Calculated properties

Crystal; Space group; Theory; Result; observed
Ba1 Ge1 O6 Pt1; P312; DFT-r2SCAN; "theoretical least direct gap 0.09 eV; theoretical band gap with spin-orbit coupling 0.00 eV"; -
Ca1 Co3 O13 P3; P21/m; r2SCAN+U; theoretical least direct gap 1.12 eV; -
O6 S1 Si3; Cm; DFT-HSE06; theoretical least direct gap 1.79 eV; -
Sr2CaBiN; P4/mmm; GW (G0W0@r2SCAN); "theoretical least direct gap 0.88 eV; quasiparticle weight at valence top 0.72; quasiparticle weight at conduction bottom 0.76; theoretical band gap with spin-orbit coupling 0.57 eV; theoretical least direct gap with spin-orbit coupling 0.57 eV"; -
Cs2Zn3PuF12; R-3m; DFT-HSE06; theoretical least direct gap 2.98 eV; -
C12H10Cl2HgN2; P-1; DFT-HSE06; "theoretical least direct gap 2.93 eV; theoretical band gap with spin-orbit coupling 2.91 eV; theoretical least direct gap with spin-orbit coupling 2.93 eV"; -
C6H4Br2ClN; P21/c; r2SCAN+rVV10; theoretical least direct gap 3.28 eV; -
pyrochlore Y2Ti2O7; Fd-3m; GW (G0W0@r2SCAN); "theoretical least direct gap 4.84 eV; quasiparticle weight at valence top 0.74; quasiparticle weight at conduction bottom 0.74; theoretical band gap with spin-orbit coupling 4.81 eV; theoretical least direct gap with spin-orbit coupling 4.83 eV"; -
Ge1 O4 Sn1; Cmmm; DFT-HSE06; "theoretical least direct gap 2.97 eV; theoretical band gap with spin-orbit coupling 2.97 eV"; -
CuScS2; R-3m; DFT-HSE06; "theoretical least direct gap 3.22 eV; density 3.26 g/cm³; energy above competing phases 49 meV/atom"; CuScS2 (P3m1): smallest direct gap 2.3 eV (optical absorption)
Br5 Cs2 F1 U1; Cm; DFT-HSE06; theoretical least direct gap 3.33 eV; -
orthorhombic CaMoO3; -; DFT-HSE06; theoretical least direct gap 1.28 eV; -